Within r2SCAN, Co2ZnSn4 (R-3m) is found to have a volume of 19.1 Å³ per atom.
La2Ni3GaSn4 (P-4m2, #115) was studied in r2SCAN, where its volume equals 21.0 Å³ per atom.
Experiment gives unstrained TiCr2 (P63/mmc) a volume of 14.05 Å³/atom (diffraction). Within revTPSS, TiCr2 (Fd-3m) (+1.5% biaxial strain in the (001) plane) is found to have a volume of 13.1 Å³ per atom.
Within PBEsol, ordered Mg0.5Zn0.5O (P-6m2, #187) (uniaxial strain ∥ [1-100]: +2.4%) is found to have a volume of 11.2 Å³ per atom.
Within r2SCAN, CaScAl2 (P4/mmm, #123) is found to have a volume of 22.1 Å³ per atom.
Ca3CoGa3 (C2/m, #12) was studied in r2SCAN, where its volume equals 23.1 Å³ per atom.
When C6H18Cl4CoN2 (P-1) is measured, the volume is 11.26 Å³/atom (183 K, diffraction). C6H18Cl4CoN2 (P-1, #2) was studied in r2SCAN+rVV10, where its volume equals 10.6 Å³ per atom.
Within r2SCAN+rVV10, La4GaTe3 (P2/c, #13) is found to have a volume of 33.5 Å³ per atom.